Calculated properties

DFT (PBEsol) run on Li8Se3S (Pm-3m) finished: bulk modulus = 37 GPa
DFT (PBE) run on K4 O4 Pb1 (P-1) finished: volume = 21.9 Å³ per atom [lab value: volume 20.79 Å³/atom (diffraction)]
G0W0@r2SCAN, before the exciton run on Mg3 O14 P2 Pb3 Te1 (P321) finished: calculated band gap by G0W0, before the exciton = 5.76 eV
DFT-LDA run on Ga1 N2 Y1 (P-4m2) finished: hole mass (harmonic mean over directions) = 1.330 m_e